With r²SCAN+U+rVV10, we obtain for Cd1 Cl6 Mn2 (C2/m) a calculated band gap of 3.9 eV.
Calculations on Fe6 Si5 Ti1 (Immm) with r²SCAN yield a calculated band gap of 0.0 eV.
Calculations on Sr4Ca2Mn2TiGe3O18 (P-3) with HSE06 yield a calculated band gap of 3.0 eV.
Calculations on Ce3 Ge1 Na3 S8 (R-3m) with HSE06 yield a calculated band gap of 0.0 eV.
With HSE06, we obtain for Al2 Ga2 N1 P3 (C2) a calculated band gap of 1.7 eV.
With HSE06, we obtain for Br1 Cl1 Hg1 (P2_1/m) a calculated band gap of 3.4 eV.
Calculations on CaH4P2O8 (monocalcium phosphate) (P-1) with HSE06 yield a calculated band gap of 7.0 eV.
With HSE06, we obtain for Fe1 Pd5 Sb1 (P4/mmm) (uniaxial strain ε = -2.25% along [110]) a calculated band gap of 0.0 eV.
With r²SCAN+U+rVV10, we obtain for Cs2 I6 Mn1 (Fm-3m) a calculated band gap of 0.0 eV.
Calculations on Fr4 P2 Zn1 (R-3m) with HSE06 yield a calculated band gap of 0.9 eV.
Calculations on As2 Ca2 Ni1 (C2/m) (NSP calculation) with r²SCAN yield a calculated band gap of 0.0 eV.
With r²SCAN, we obtain for Ir1 Nb6 Pt1 (Pm-3) a calculated band gap of 0.0 eV.
Calculations on C2H6Mg (P2_1/c) with DD-RSH-CAM yield a calculated band gap of 4.9 eV.
Calculations on SnSi (P63mc) (start: r²SCAN) with GW (G₀W₀@r²SCAN) yield a calculated band gap of 0.8 eV.
With HSE06, we obtain for La2Sn2O7 (Fd-3m) (-3% uniaxial strain along [110]) a calculated band gap of 4.5 eV. Experiment gives unstrained La2Sn2O7 (pyrochlore, Fd-3m) a band gap of 4.3 eV.
Calculations on Se4 Te1 Zn5 (I-4m2) with HSE06 yield a calculated band gap of 2.1 eV.
Calculations on pilsenite (Bi4Te3) with optB86b-vdW yield a calculated band gap of 0.0 eV.
With r²SCAN, we obtain for Ca1 Fe1 Si2 (Cmcm) (at 10 GPa) a calculated band gap of 0.0 eV.
Calculations on Ba2GaSe4 (P21/c) with BLYP yield a calculated band gap of 1.1 eV. In experiments on Ba2GaSe4 (P21/c), the band gap is 1.63 eV (UV/vis/NIR diffuse reflectance).
Calculations on HgIBr (mercury(II) bromide iodide) (Cmc2_1) with r²SCAN+rVV10 yield a calculated band gap of 2.3 eV. When HgIBr (alloy, Cmc21) is measured, the band gap is 2.7 eV (approximate absorption edge from UV-vis diffuse reflectance).
Calculations on Bi5 O12 Rb11 (Cm) with HSE06 yield a calculated band gap of 2.0 eV.
With HSE06, we obtain for hafnium lead carbide MAX phase a calculated band gap of 0.0 eV.
Calculations on RbCaAsO4 (Cmcm) with HSE06 yield a calculated band gap of 5.6 eV.
With HSE06, we obtain for Br6 Cr1 Ir1 (C2) a calculated band gap of 2.3 eV.